Task: estimate the PBEsol, from the optical spectrum result for the zirconium beryllium phosphide ZrBeP (space group P4/nmm) (wavelength: 633, thickness: 10).
Answer: Drude plasma frequency 5.80 eV

Task: estimate the rVV10 result for AlCrO2Cl2 (space group Pmm2).
Answer: net magnetization 0.50 Bohr magnetons per atom

Task: estimate the LAK result for PtRhCu2 intermetallic (space group R3m) (cell parameters taken from PtNiCu2).
Answer: mean density of states in a window of roughly ±0.2 eV centred on E_F 0.939 states/eV per atom and average electron speed at the Fermi level 3.804 10⁵ m/s

Q: What does r2SCAN give for an isolated sheet of Al4TeSeS2 (remark: doubtful)?
A: The valence band maximum below the vacuum level is 5.59 eV.

Task: estimate the HSE06 result for the sodium yttrium oxide NaYO2 (space group R-3m).
Answer: computed band gap 6.04 eV

Task: estimate the r2SCAN result for MoTe2, doped with 10^18.5 cm⁻³ Nb, grown at 650 °C with anion share 0.3 (remark: in holes, at the solubility limit).
Answer: base-10 logarithm of the doping limit per cm³ 20.89

Task: estimate the PET-OMat-S (machine-learned potential) result for Cu (space group Fm-3m) (under uniaxial strain of +3% in the [111] direction).
Answer: volume 12.0 A^3/atom
Experimentally, unstrained Cu (Fm-3m) has a volume of 11.60 Å³/atom (diffraction).

Task: estimate the LDA result for marcasite FeS2 (space group Pnnm) (+3% uniaxial strain along [001]).
Answer: ΔE vs. the undeformed cell 10.71 meV per atom and uniaxial stress σ (positive in tension) 8.870 GPa

Q: What does PBE give for AlB2-type ScB2 (space group P6/mmm) (remark: without LO-TO splitting)?
A: The ω_max(Γ) is 741 1/cm.

Q: What does r2SCAN give for Mn2Rh2Al intermetallic (space group I4/mmm)?
A: The volumetric mass density is 8.27 g/cm³, the decomposition energy (negative if stable) is 24 meV per atom, the crystal binding energy relative to isolated atoms is 4.88 eV/atom and the density of states at the Fermi level is 0.27 per eV per atom.

Task: estimate the r2SCAN+rVV10 result for Sb substituting for W in WMoS2Se2 (space group P-6m2) (1 in 4) (remark: doubtful).
Answer: net spin magnetisation per cell 0.076 Bohr magnetons and maximum local spin moment 0.017 Bohr magnetons

Task: estimate the rev-vdW-DF2 result for an isolated sheet of scandium tantalum sulfide ScTaS6 (space group Pm) (number of layers: 1).
Answer: cleaving energy 0.44 J m-2

Task: estimate the PBEsol result for 2H-YCuO2 (space group P63/mmc).
Answer: wavenumber of the lowest-lying optical phonon at the Brillouin zone centre (negative if imaginary) 36.06 1/cm, isotropic average of the lattice thermal conductivity tensor at 300 K 17.18 W/(m K), lattice thermal conductivity κ_⊥ (normal to c) at 300 K 16.11 W/(m K) and isotropic average of the lattice thermal conductivity tensor at 300 K in the absence of isotopic disorder 17.42 W/(m K)

Q: What does r2SCAN+rVV10 give for TlSbS2 (space group C2/c)?
A: The lowest optical phonon frequency at Γ is 21 1/cm, the maximum zone-center phonon frequency with LO-TO splitting is 340 1/cm and the mean polar phonon frequency is 39 1/cm.

Task: estimate the HSE06 result for GaPH3Cl (space group Cm).
Answer: computed minimum direct band gap 4.26 eV

Q: What does r2SCAN+U give for CoF3 (space group I4/m)?
A: The E_f is -2.12 eV/atom.
In the lab, CoF3 (R-3c) shows a formation enthalpy of -790 kJ/mol (298 K).

Q: What does PBEsol give for the hafnium titanium carbide Hf2TiC3 (space group P-3m1)?
A: The wavenumber of the lowest-lying optical phonon at the Brillouin zone centre (negative if imaginary) is 125.7 1/cm, the phonon-limited basal-plane resistivity at 300 K is 15.24 micro-ohm cm, the phonon-induced electrical resistivity in the c direction at 300 K is 13.61 micro-ohm cm, the electron-phonon coupling constant λ is 0.212 and the electron mean free path at 300 K is 20.36 nm.

Q: What does r2SCAN give for Nb6K7SbO21 (space group R-3m)?
A: The volumetric mass density is 4.81 g/cm³, the decomposition energy (negative if stable) is 9 meV per atom and the crystal binding energy relative to isolated atoms is 5.68 eV/atom.

Q: What does r2SCAN give for CdMgSi2Se6 (space group C222)?
A: The net magnetization is 0.00 Bohr magnetons per atom.

Task: estimate the HSE06 result for the silver indium telluride AgInTe2 (space group I-42d).
Answer: computed band gap 0.98 eV
When it is measured, the band gap is 1.04 eV.

Task: estimate the a learned potential, on slabs that it relaxed and DFT didn't result for GaBaSiH (space group P3m1) (face: (0 0 1)).
Answer: ⟨γ⟩_Wulff (MLIP-relaxed slabs, not DFT-relaxed) 0.90 J m-2, relative area of the predominant {hkl} family on the equilibrium crystal shape (ECS), from MLIP-optimized slabs without DFT reoptimization 52 %, equilibrium morphology flatness from MLFF-optimised slabs without DFT re-optimisation 1.05, elongation of the equilibrium crystal shape from slabs relaxed with a machine-learned potential rather than DFT 1, sphericity of the equilibrium crystal shape from slabs relaxed with a machine-learning potential rather than DFT 0.95 and Wulff area fraction of {001} from slabs relaxed with a machine-learned potential and not with DFT 12 %

Task: estimate the r2SCAN result for BaCdSbCl (space group P4/nmm).
Answer: computed minimum direct band gap 0.14 eV

Q: What does PET-OMAD-S (machine-learned potential) give for TiTaCN (space group P4/mmm) (remark: without LO-TO splitting)?
A: The ω_max(Γ) is 638 1/cm.

Task: estimate the Stillinger-Weber (force field) result for HgCdSeTe (space group P3m1).
Answer: modulus of rigidity (Hill average) 19.50 GPa, polycrystalline Young's modulus (Hill) 51.34 GPa, C11 74.45 GPa, C12 35.43 GPa, C13 30.77 GPa and C33 77.16 GPa